DFT results

| crystal | symmetry | method | 50 K vibrational entropy [J/(mol K)] | 100 K vibrational entropy [J/(mol K)] | 200 K vibrational entropy [J/(mol K)] | 298 K vibrational entropy [J/(mol K)] | 600 K vibrational entropy [J/(mol K)] | 1000 K vibrational entropy [J/(mol K)] | lab value |
|---|---|---|---|---|---|---|---|---|---|
| trigonal LaCoTeO6 | P312 | r2SCAN+U | 11.7 | 40.5 | 102.6 | 160.2 | 291.6 | 399.6 | - |
| monoclinic BeSnAsP | Cc | r2SCAN meta-GGA | 9.6 | 30.8 | 71.2 | 102.4 | 166.0 | 215.2 | - |
| hexagonal Cs3Ir2H9 | P6_3/mmc | r2SCAN meta-GGA | 80 | 154 | 244 | 309 | 463 | 608 | - |
| orthorhombic GeTe2F12 | Pnnm | r2SCAN+rVV10 | 50 | 130 | 274 | 387 | 620 | 802 | - |
| pyrite-type SiP2 | Pa-3 | r2SCAN meta-GGA | 1.2 | 9.0 | 33.6 | 56.1 | 102.9 | 139.8 | - |
| orthorhombic Al5Sb3Te3 | Pmm2 | r2SCAN+rVV10 | 64 | 152 | 288 | 384 | 566 | 705 | - |
| skippenite (Bi2TeSe2) | - | r2SCAN+rVV10 | 49.5 | 112.0 | 191.0 | 239.0 | 325.5 | 389.0 | - |
| monoclinic MgSn(AsO4)2 | C2/m | r2SCAN meta-GGA | 11 | 46 | 131 | 206 | 378 | 521 | - |
| hexagonal ScInO3 | P6_3/mmc | r2SCAN meta-GGA | 5.0 | 22.0 | 61.5 | 96.5 | 172.5 | 233.5 | - |
| antifluorite dirubidium oxide (Rb2O) | Fm-3m | r2SCAN+rVV10 | 20.7 | 51.6 | 95.4 | 123.3 | 174.6 | 212.4 | - |
| D022 VPt3 | I4/mmm | r2SCAN meta-GGA | 15.6 | 52.8 | 110.0 | 147.2 | 215.2 | 266.0 | - |
| triclinic Mn(PO4)F | P-1 | r2SCAN+U | 4.2 | 18.9 | 60.9 | 100.8 | 195.3 | 276.5 | - |
| KVOF4 | P21/c | r2SCAN meta-GGA | 23.1 | 64.4 | 133.7 | 185.5 | 293.3 | 378.7 | - |
| CuPdP2O7 | C2/c | r2SCAN meta-GGA | 14 | 50 | 121 | 185 | 331 | 459 | - |
| trigonal praseodymium oxyselenide (Pr2O2Se) | P-3m1 | r2SCAN meta-GGA | 11.5 | 42.0 | 97.5 | 139.0 | 220.5 | 283.0 | - |
| monoclinic dicesium plutonyl tetrachloride (Cs2PuO2Cl4) | C2/m | r2SCAN+rVV10 | 75.6 | 163.8 | 284.4 | 362.7 | 510.3 | 622.8 | - |
| CuSi2P3 | Imm2 | r2SCAN meta-GGA | 7.8 | 31.2 | 84.0 | 129.0 | 222.6 | 297.0 | - |
| rhombohedral Cu2MgCr4S8 | R-3m | r2SCAN meta-GGA | 26 | 98 | 258 | 382 | 628 | 816 | - |
| SrY2O4 | Cmcm | r2SCAN meta-GGA | 9.8 | 38.5 | 103.6 | 157.5 | 268.1 | 354.9 | - |
| cubic Sr2AuAs | Fm-3m | r2SCAN+rVV10 | 37.6 | 87.6 | 150.8 | 189.6 | 258.8 | 309.6 | - |
| brownmillerite-type Sr2MnGaO5 | - | r2SCAN+U | 12.6 | 51.3 | 132.3 | 198.9 | 337.5 | 448.2 | - |
| tetragonal Sr2CuFeO3S | P4/nmm | r2SCAN meta-GGA | 19.2 | 65.6 | 152.8 | 217.6 | 347.2 | 446.4 | - |
| cubic BaCaAuBi | F-43m | r2SCAN+rVV10 | 59.6 | 114.0 | 178.4 | 217.6 | 286.8 | 337.6 | - |
| monoclinic ZrTiS6 | Pm | r2SCAN+rVV10 | 14.4 | 54.4 | 140.0 | 205.6 | 335.2 | 435.2 | - |
| rhombohedral GaCrV2O6 | R3 | r2SCAN+U | 4 | 26 | 92 | 157 | 305 | 426 | - |
| beta-silver(I) iodide (AgI) | P6_3mc | r2SCAN+rVV10 | 34.0 | 61.0 | 93.4 | 112.8 | 147.4 | 172.8 | standard entropy = 115.5 J/(mol K) (298.15 K, evaluated compilation) |
| SrCa2S3 | P-3m1 | r2SCAN meta-GGA | 11.4 | 50.4 | 126.0 | 180.0 | 280.2 | 355.8 | - |
| monoclinic Cr4OF11 | C2 | r2SCAN+U | 11 | 61 | 189 | 302 | 547 | 742 | - |
| MnGaIrO6 | C2/c | r2SCAN+U | 7.2 | 31.5 | 93.6 | 152.1 | 284.4 | 393.3 | - |
| cubic Cs3SbS3 | P2_13 | r2SCAN+rVV10 | 83.3 | 162.4 | 265.3 | 330.4 | 450.1 | 538.3 | - |
| HoBi2O4Cl | P4/mmm | r2SCAN meta-GGA | 24.0 | 72.8 | 155.2 | 218.4 | 346.4 | 445.6 | - |
| monoclinic SrPd(PO4)2 | C2/c | r2SCAN meta-GGA | 13 | 49 | 130 | 199 | 361 | 502 | - |